r²SCAN run on Ge3La (R-3m) finished: enthalpy of formation = -0.5 eV per atom
r²SCAN+rVV10 run on Bi2Ca2Zn (Cmc21) finished: enthalpy of formation = -0.8 eV per atom
r²SCAN run on Zr2Se0.25S0.75 (Pnnm), random solid solution finished: enthalpy of formation = -1.2 eV per atom
r²SCAN run on BaO6SrTi2 (Fm-3m) finished: enthalpy of formation = -3.4 eV per atom
PET-OMat-S (machine-learned potential) run on Cu2GaZr (Fm-3m) finished: enthalpy of formation = -0.3 eV per atom
PBEsol run on corundum-type Ti2O3 (R-3c) finished: enthalpy of formation = -3.0 eV per atom; vs lab value: formation enthalpy -1520.9 kJ/mol (β, 298 K)
r²SCAN run on Ga4MgY5 (P4/mmm) finished: enthalpy of formation = -0.5 eV per atom
r²SCAN run on FeB-type CuLa finished: enthalpy of formation = -0.2 eV per atom
LDA run on Al3Pt3Ti2 (R-3m) (remark: doubtful: it includes the strain energy of another functional's geometry) finished: enthalpy of formation = -0.7 eV per atom
r²SCAN run on Li4Ca3Mn2N6 (C2/m) finished: enthalpy of formation = -0.8 eV per atom
r²SCAN run on CaGa4Ni2Ru (R-3m) finished: enthalpy of formation = -0.4 eV per atom
r²SCAN+rVV10 run on Ag16Al7Ga8HgTe32 (I-4) finished: enthalpy of formation = -0.3 eV per atom
optB88-vdW run on NbFeCoSi (F-43m) finished: enthalpy of formation = -0.3 eV per atom
r²SCAN+rVV10 run on CeCl2I4K2 (C2/m) finished: enthalpy of formation = -1.8 eV per atom
PBEsol run on Lu2STe (R3m) finished: enthalpy of formation = -1.6 eV per atom
SCAN run on LuCu6O8 (Fm-3m) (remark: doubtful: it includes the strain energy of another functional's geometry) finished: enthalpy of formation = -1.3 eV per atom
HSE06 run on CHf2Si (P63/mmc) (remark: doubtful: it includes the strain energy of another functional's geometry) finished: enthalpy of formation = -0.9 eV per atom
r²SCAN run on Ru3Ni2Al5 (P2/m) finished: enthalpy of formation = -0.8 eV per atom
LDA run on Cd2Ni2Pt2TiZr (P-4m2), (1,1) superlattice (remark: doubtful: it includes the strain energy of another functional's geometry) finished: enthalpy of formation = -0.5 eV per atom
r²SCAN run on Bi2MnO6Sc (P21/c) finished: enthalpy of formation = -2.1 eV per atom
r²SCAN run on B4NiY (I4/mmm) finished: enthalpy of formation = -0.6 eV per atom
r²SCAN run on orthorhombic perovskite NbO3Sr finished: enthalpy of formation = -3.1 eV per atom
r²SCAN run on Ni2IrSi (P4/mmm) finished: enthalpy of formation = -0.4 eV per atom
r²SCAN run on Ca10O24P6S (P-3) finished: enthalpy of formation = -3.1 eV per atom
r²SCAN run on HfAl (Fm-3m) finished: enthalpy of formation = 0.2 eV per atom; vs lab value: HfAl (Cmcm): formation enthalpy -79.79 kJ/mol (direct synthesis calorimetry)
SCAN+rVV10 run on BeCd4MgS2Se4 (Cm) (remark: doubtful: it includes the strain energy of another functional's geometry) finished: enthalpy of formation = -0.9 eV per atom
r²SCAN+U run on Ba7Fe2KNb3O24Ti3 (R3m) finished: enthalpy of formation = -3.1 eV per atom
rev-vdW-DF2 run on ZrNbTe4 (C2/m) finished: enthalpy of formation = -0.6 eV per atom
LDA run on Mo2Al3 (Fdd2) (remark: doubtful: it includes the strain energy of another functional's geometry) finished: enthalpy of formation = -0.1 eV per atom
r²SCAN+rVV10 run on CeNdOsI (R3m) finished: enthalpy of formation = -0.7 eV per atom
r²SCAN run on Sr2CuSn6 (Amm2) finished: enthalpy of formation = -0.4 eV per atom
r²SCAN run on Au4PdY5 (P4/mmm) finished: enthalpy of formation = -0.9 eV per atom